Calculated properties

We ran r2SCAN on KC3O3 in Fddd, No. 70 and found that its average volume per atom is 14.2 Å3/atom. Experimentally, it has a volume of 14.16 Å³/atom (100 K, diffraction).
When Y2Co2IrB6 in Cmmm, No. 65 is calculated with r2SCAN, the Y-site Vzz is -5.93 ×10²¹ V/m², the (Vxx − Vyy)/Vzz at the Y site is 0.67, the Co-site Vzz is -2.60 ×10²¹ V/m², the (Vxx − Vyy)/Vzz at the Co site is 0.54, the magnitude of e²qQ/h at the Co site is 26.4 MHz and the frequency of the uppermost Co NQR line is 5.48 MHz.